Computed values

Calculations on tetragonal In$_{2}$IrRh (space group P4/mmm) with r²SCAN yield a DOS at E$_{F}$ with SOC of 0.44 per eV per atom. Calculations on P4$_{2}$/mnm MoO$_{2}$(001) deposited on P4$_{2}$/mnm SnO$_{2}$(100), coincidence cell 3 with r2SCAN+rVV10 yield a shortest interfacial contact distance of 1.83 Å and an interface dipole of -1.78 eV. Calculations on Im$\bar{3}$m Fe(110) deposited on C222$_{1}$ Y$_{3}$TaO$_{7}$(110) with r2SCAN+rVV10 (remark: this method failed a lab check: work of separation) yield an interface separation energy of 1.78 J/m². With r2SCAN with HSE06 band edges, we obtain for a phosphorus-for-selenium substitution (P$_\text{Se}$) in monoclinic AsRuSe (space group P2$_{1}$) (Wyckoff position 2a at (0.16, 0.37, 0.57), chemical potentials most favourable to the defect) an E$_{form}$ at the VBM (q = 0) of 1.21 eV and an E$_{form}$ at the VBM (q = -1) of 1.23 eV. Calculations on a vacancy of Hf next to interstitial H in monoclinic HfO2 (space group P21/c) with HSE06 (remark: the host may rearrange around v_Hf–H_i(-5); v_Hf–H_i(-5) may not be converged) yield a total spin moment for q = -5 of 0 μ_B. Calculations on orthorhombic Cl$_{12}$OsSe$_{2}$ (space group Fdd2) with r2SCAN+rVV10 yield an atomic volume of 25.1 Å3/atom. Calculations on Ag2ScInS4 (space group I-4) with r²SCAN yield a splitting of the top two valence bands of 0.11 eV. With vdW-DF3-opt2, we obtain for tetragonal ordered Ga$_{2}$CS$_{0.5}$Se$_{0.5}$ (space group I$\bar{4}$) (lattice parameters set to Al$_{4}$C$_{2}$SSe values) a calculated min. direct gap of 1.371 eV. Calculations on hexagonal Pd$_{2}$Y (space group P6/mmm) with r²SCAN yield an Y 4d orbital occupancy per atom of 1.8, an occupied Y 4d band centre relative to E$_{F}$ of -2.67 eV, a Pd 4d orbital occupancy per atom of 9.4 and an occupied Pd 4d band centre relative to E$_{F}$ of -2.96 eV. With HSE06, we obtain for I substituting for Se in Zn3Se2Te (space group Imm2) (1 in 10) a calculated widest gap in the density of states around E$_{F}$ of 1.983 eV and a calculated gap between the highest occupied and lowest unoccupied levels of 0.000 eV. Calculations on trigonal Ca$_{2}$S$_{3}$Y (space group P$\bar{3}$m1) (+3% [0001] uniaxial strain, lateral dimensions fixed) with r²SCAN yield a density of states within about 0.2 eV of the Fermi energy of 0.222 states/eV per atom, a strain energy E$_{s}$ of 7.599 meV atom⁻¹ and a uniaxial stress (+ tensile, − compressive) of 3.586 GPa. With r2SCAN+rVV10, we obtain for tetragonal SnF$_{4}$ (tin(IV) fluoride) (space group I4/mmm) an atomic volume of 12.7 Å3/atom. Experiment gives SnF4 (I4/mmm) a volume of 13.01 Å³/atom (diffraction).